Calculated properties

According to r2SCAN, CaHg$_{2}$ (space group P6/mmm) has a L* value of 83, a CIELAB a* of 8, a yellowness (b*) of 9 and a chroma in the CIE L*a*b* colour space of 12.
At the r2SCAN with HSE06 band edges level, a S substitutional on N (S$_{\mathrm{N}}$) in SrSi$_{6}$N$_{8}$ (space group Imm2) (growth environment most conducive to this defect, lattice site 4c (0.21, 0, 0.56)) (remark: further charges may be stable) shows a midgap formation energy of 2.31 eV.
At the r2SCAN level, Sr$_{2}$CdPSb (space group Cmc2$_{1}$) (at the lattice parameters of Sr$_{2}$CdAsSb) shows a calculated electronic band gap of 0.7 eV.
According to r2SCAN, Ti$_{2}$NbZn$_{3}$ (space group P4/mmm) has a magnitude of the Nb quadrupole coupling constant of 55.5 MHz and a maximum niobium nuclear quadrupole resonance (NQR) frequency of 9.24 MHz.
According to HSE06, defect chalcopyrite HgIn$_{2}$Se$_{4}$ (structure relaxed with r2SCAN+rVV10) has a calculated electronic band gap of 1.4 eV. As measured, it has a band gap of 1.45 eV.
At the r2SCAN level, Pd$_{2}$Pt$_{5}$Zn$_{2}$ (space group C2/m) shows a heat of formation of -0.3 eV/atom.
According to r2SCAN with spin–orbit coupling, Ba2Se3S (space group P1) (remark: The undoped crystal's own electrons and holes change the coefficient by 10 μV/K or more up to 10¹⁹ per cm³ at 900 K, and the second set's often at heavier doping and lower temperature too. Those values, of which some even have their sign reversed, hang on the gap, and on giving electrons and holes the same relaxation time. r2SCAN usually makes a gap too narrow. HSE06 gives these bands a gap of 1.67 eV) has a Seebeck coefficient along the most conductive principal axis at 600 K without doping of -854 μV K⁻¹, a Seebeck coefficient along the most conductive principal axis at 900 K without doping of -610 μV K⁻¹, an intrinsic S at T = 600 K along the principal axis with the second-largest σ of 451 μV K⁻¹, an intrinsic S at T = 900 K along the principal axis with the second-largest σ of -50 μV K⁻¹, an undoped Seebeck coefficient along the third-best conducting direction at 600 K of 196 μV K⁻¹ and an undoped Seebeck coefficient along the third-best conducting direction at 900 K of 247 μV K⁻¹.
At the r2SCAN+rVV10 level, AlSb (110) covered by LaBi (100) (remark: this method failed a lab check: work of separation) shows a work of separation of 0.600 J/m^2.
At the LDA level, Hf$_{2}$In (space group P6$_{3}$/mmc) shows a density of states within about 0.4 eV of the Fermi energy of 0.947 states/eV per atom and a frequency of the highest optical mode at Γ in the computed cell of 184.9 cm^-1.
According to SevenNet-l3i5 (machine-learned potential), HgPb$_{2}$Sn$_{2}$Te$_{5}$ (space group Imm2) has a mean atomic volume of 33 Å³ per atom.
According to HSE06, SrFeTeO$_{6}$ (space group C2) has a calculated electronic band gap of 1.6 eV.
According to r2SCAN, Ag$_{2}$BiZnF$_{8}$ (space group P2/m) has a K/G of 2.15, a longitudinal speed of sound of 3.00 km/s, a S-wave velocity V$_{S}$ of 1.61 km/s, a v$_{m}$ of 1.80 km/s, a Debye characteristic temperature of 221 K and a minimum lattice thermal conductivity κ$_{min}$ of 0.59 W m⁻¹ K⁻¹.